Simulation summary

Task: estimate the r2SCAN+U, averaged at 300 K result for Cr5O12 in R-3.
Answer: mean hole effective mass mh* 25.90 mₑ

Task: estimate the r2SCAN+U result for Co2 Mn1 O4 in Imma, No. 74.
Answer: density ρ 5.42 g/cm³ and E_hull (compound itself excluded from the hull) 10 meV/atom

Q: What does AM05 give for antifluorite K2Te (shear strain of +6.75% between the [001] and [110] directions)?
A: The strain energy is 4.246 meV/atom and the shear stress σs is 0.438 GPa.

Q: What does DFT (PBE) give for Cu2AgSn in P-6m2?
A: The calculated E_gap is 0.00 eV.

Q: What does r2SCAN+rVV10 give for H2 O3 Se1 in P-1, No. 2?
A: The total magnetic moment per atom is 0.00 μ_B/atom.

Task: estimate the DFT-LDA result for orthorhombic SiS2 (+2.4% uniaxial strain parallel to [100]).
Answer: volume per atom 22.6 Å³ per atom
Measurements on unstrained SiS2 (Ibam) find a volume of 24.96 Å³/atom (diffraction).

Task: estimate the DFT (PBE) result for Lu2Pd4ZnSn in P4/mmm.
Answer: density ρ 10.89 g/cm³, E_hull (compound itself excluded from the hull) 21 meV/atom, atomization energy per atom 4.22 eV/atom and density of states at the Fermi level 0.49 per eV per atom

Q: What does r2SCAN meta-GGA give for Ba1 Mn2 O3 in Immm, No. 71?
A: The spin polarisation of the current along its most favourable direction is 0.0 %, the largest altermagnetic splitting between spin-up and spin-down bands is 0.00 eV and the mean altermagnetic spin-splitting energy ⟨ΔE⟩ is 0.000 eV.

Q: What does HSE06 hybrid DFT give for ZnHTe in P3m1?
A: The calculated Eg^dir is 2.11 eV.

Task: estimate the PBE0 result for CsHfF5 in P4/mmm.
Answer: volume per atom 22.4 Å³ per atom

Task: estimate the HSE06 hybrid DFT result for K2 O2 Zn1 in Ibam, No. 72.
Answer: ΔEf -1.32 eV/atom

Q: What does r2SCAN meta-GGA give for Ba1 Br1 I2 Li1 in Cmcm, No. 63?
A: The calculated Eg^dir is 3.75 eV.